Ho₃Ir(111) [Pnma] | r²SCAN | work function: 3.0 eV
Zr₄CN₃(010) [C2/m], 8.1 Å thin film | r²SCAN | work function: 2.7 eV
CrB-type YbSi(131) | r2SCAN+rVV10 | work function: 3.2 eV
fluorite-type PtSn₂(331) | r2SCAN+rVV10 | work function: 4.5 eV
TiAl(11-20) [P-6m2], 8.5 Å thin film | GGA-PBEsol | work function: 3.4 eV
ordered Sb₂S₁.₅Se₀.₅Te, neutral vacant Te site (6-fold site) in a sheet, 20-atom host supercell | PBEsol+D3 (remark: doubtful) | work function: 4.5 eV
FeSe(10-10) [P6₃mc], 13.5 Å thin film | GGA-PBE (remark: not the ground state) | work function: 5.0 eV [experimental value: FeSe (P4/nmm): work function 5.05 eV (on the (001) face, by laser photoemission, on a cleaved crystal)]
ScPdSb, thin (110)-oriented layer, about 9 Å thick, orientation given in the ordered crystal's axes, with gallium in place of the outermost antimony | GGA-PBEsol | work function: 3.6 eV
Sn₄As₃(10-11) [R-3m], 7.0 Å thin film | GGA-PBEsol | work function: 4.4 eV
Ta₂Co(101) [I4/mcm], 3.9 Å thin film | r²SCAN | work function: 4.2 eV
L11 NiCu(11-20), 3.7 Å thin film | GGA-PBEsol | work function: 4.6 eV
BaMg₂Si₂(001) [I4/mmm] | r²SCAN | work function: 2.5 eV
ordered W₀.₅Mo₀.₅, thin (010)-oriented layer, parent-cubic {110} orientation, thickness of about 9 Å, with replacement of the outermost molybdenum by ruthenium | GGA-PBEsol | work function: 4.9 eV
CaMgSi, (010) film, about 9 Å thick, with Li for the outermost Mg | GGA-PBE | work function: 3.5 eV
ThPSe(001) [P4/nmm] | r2SCAN+rVV10 | work function: 4.2 eV
KNdBe₄P₄(01-12) [P-3m1] | r²SCAN | work function: 3.7 eV
UTc₃C(310) [Pm-3m] | GGA-PBEsol | work function: 4.1 eV
B2 AlRu(110) [Pm-3m], 4.2 Å thin film | LDA | work function: 5.0 eV
CsCl-type CaPd(110) | GGA-PBE | work function: 3.1 eV
ZrWTe8 [P422], (110) surface, 18.3 Å film | GGA-PBEsol | work function: 4.0 eV
AgTiGe, (10-10) film, about 12 Å thick (on the ordered crystal's own axes), with Tl for the outermost Ag | r²SCAN (remark: doubtful) | work function: 3.6 eV
Al₂Cu, thin (101)-oriented layer, roughly 10 Å in thickness, outermost Cu sites occupied by Ir | PW91 | work function: 4.6 eV
PtPdGe₂(010) [Pmc2₁], 12.3 Å thin film | GGA-PBEsol | work function: 4.8 eV
BaSrPdHg(110) [F-43m] | r2SCAN+rVV10 | work function: 2.5 eV